First-principles data

| crystal | symmetry | case | experiment | method | remark | result |
|---|---|---|---|---|---|---|
| rhombohedral germanium telluride | - | under 1 GPa | - | r2SCAN | - | volumetric change -2.957 % |
| GaB2As2Sb | I-4m2 | - | - | PET-OMat-S (machine-learned potential) | - | min. optical phonon freq. at Γ (imag. as negative) 92.54 cm⁻¹; lattice thermal conductivity at 300 K, averaged over x, y and z 48.14 W/m·K; κph(300 K) perpendicular to the c axis 55.78 W/m·K; lattice thermal conductivity in the c direction at 300 K 32.85 W/m·K; direction-averaged lattice contribution to the thermal conductivity at 300 K with every element isotopically pure 50.60 W/m·K |
| fcc titanium | - | - | Ti (P63/mmc): volume = 17.66 Å³/atom (diffraction) | MS2 | - | cell volume per atom 17.2 Å^3/atom |
| ferroselite (iron diselenide) | - | +2.4% (100) biaxial strain | unstrained FeSe2 (Pnnm): thermal conductivity = 7.96 W/(m K) (polycrystal, 99.7% dense, 300 K, less the electrons' part, laser flash) | PBEsol | - | min. optical phonon freq. at Γ (imag. as negative) 148.9 cm⁻¹; lattice thermal conductivity at 300 K, averaged over x, y and z 23.84 W/m·K; direction-averaged lattice contribution to the thermal conductivity at 300 K with every element isotopically pure 28.08 W/m·K |
| Co3MoTaSi | P63mc | - | - | r2SCAN | - | E_form -0.29 eV atom⁻¹ |
| zinc-blende BP | F-43m | - | shear modulus = 157 GPa (polycrystal, derived from nanoindentation modulus and X-ray bulk modulus), Young's modulus = 324 GPa, C11 = 315 GPa (293 K), C12 = 100 GPa (zincblende, 298 K, Brillouin scattering), C44 = 190 GPa (single crystal, picosecond interferometry at room temperature), Poisson's ratio = 0.19 | PET-OMAD-S (machine-learned potential) | - | GH 133.5 GPa; aggregate Young's modulus Y (VRH) 313.0 GPa; stiffness matrix element C11 299.8 GPa; stiffness matrix element C12 89.20 GPa; stiffness matrix element C44 156.4 GPa; Poisson's ratio (Hill) 0.173 |
| TaZrHfN3 | I4mm | - | - | PBEsol | - | cell volume per atom 11.2 Å^3/atom |
| TcMnCl6 | P312 | - | - | r2SCAN+U | - | ρ 2.90 g cm⁻³; decomposition energy (negative if stable) -28 meV/atom |
| CoMn2Ge2 | Pmma | - | - | r2SCAN | - | decomposition energy (negative if stable) 34 meV/atom; Fermi-level density of states 0.42 per eV per atom |
| Cs2PoI6 | Fm-3m | - | - | r2SCAN+rVV10 with independent particles and r2SCAN+rVV10's gap | - | electronic contribution to the relative permittivity at the independent-particle level 6.14; polarization-dependent absorption edge shift 0.00 eV |
| Pd3TlH | Pm-3m | - | - | r2SCAN+rVV10 | - | ρ 12.91 g cm⁻³; decomposition energy (negative if stable) -96 meV/atom; cohesive energy per atom 3.91 eV atom⁻¹; Fermi-level density of states 0.08 per eV per atom |
| Si2N2O | Cmc21 | - | - | revPBE | - | theoretical smallest direct gap 5.409 eV |
| IrTcB4 | Pmm2 | - | - | r2SCAN+rVV10 | - | E_form -0.30 eV atom⁻¹ |
| MgP2O4F4 | C2 | no spin | - | r2SCAN+U | - | cell volume per atom 14.8 Å^3/atom |
| MAX-phase Ti2CGe | - | - | - | PET-MAD-S 1.6 (machine-learned potential) | - | cell volume per atom 13.3 Å^3/atom |
| OsMn3 | I4/mmm | double counting: fixed, kelvin: 600 | - | PBEsol+DMFT at 600 K with a fixed double counting | - | magnetic-ion character at the poorer band edge in DMFT, set to 0 if gapless or if a wide band determines the gap 0.0 % |
| wurtzite ZnO | P63mc | +2% uniaxial strain along [0001], other dimensions held | unstrained ZnO (P63mc): band gap = 3.3 eV (298 K) | LDA+U | - | theoretical E_gap 1.13 eV |
| strontium thioaluminate (SrAl2S4) | Cccm | - | - | r2SCAN | - | ρ 2.70 g cm⁻³; decomposition energy (negative if stable) 9 meV/atom; cohesive energy per atom 4.66 eV atom⁻¹ |
| skutterudite nickel triphosphide | - | - | volume = 14.92 Å³/atom (diffraction) | PBEsol, at 300 K with vibrations | - | V(300 K) from PBEsol including phonons 14.61 Å^3/atom |
| AlInCu2O4 | R-3m | neutral Al-on-In antisite, 32-atom supercell, elemental reference states | - | PBEsol | doubtful | defect formation energy -4.21 eV |
| CrAl3O6 | R-3 | - | - | r2SCAN+U | - | bulk modulus K 250 GPa |
| ZnLaCsTe3 | Cmcm | - | - | r2SCAN+rVV10 | - | frequency of the lowest Γ-point optical mode 22 cm⁻¹; highest Γ-point phonon frequency including LO–TO splitting 194 cm⁻¹ |
| InNaI2 | R-3m | - | - | r2SCAN+rVV10 | - | theoretical Eg (direct) 2.54 eV |
| sodium trifluoroberyllate (NaBeF3) | P212121 | - | - | r2SCAN+rVV10 | - | cell volume per atom 11.3 Å^3/atom |
| Mn2NaAsS | P4mm | - | - | r2SCAN | - | cell volume per atom 22.8 Å^3/atom |
| GaInS3 | P-3m1 | - | - | r2SCAN+rVV10 | - | cell volume per atom 22.3 Å^3/atom |
| CdNaSi | P4/nmm | - | - | LDA | - | theoretical E_gap 0.00 eV |
| Ag2SeO3 | Cm | - | Ag2SeO3 (P21/c): volume = 14.53 Å³/atom (diffraction) | rev-vdW-DF2 | - | cell volume per atom 15.8 Å^3/atom |
| TaNbO4Br2 | P21/m | - | - | r2SCAN+rVV10 | - | effective mass of electrons 0.55 m_e |
| Co2Rb3O5 | Cm | - | - | r2SCAN+U | the magnetic order is undecided | largest site-resolved magnetic moment 2.87 Bohr magnetons; saturation magnetic polarisation Js 0.05 T; energetic preference for ferromagnetism over the lowest-lying alternative ordering -298 meV per magnetic atom |
| CuGaO2 containing 10^19.65 Mg atoms/cm³, grown at 600 °C, anion richness 0.67 (0 = anion-poor, 1 = anion-rich) and copper share 1 | - | - | - | HSE06 defect energies in mass-action equilibrium | an upper limit | log10 of the compensating charge density in cm⁻³ 12 |
| AlRb3O3 | C2/m | - | - | r2SCAN+rVV10 | - | G 16 GPa; Young's modulus 42 GPa |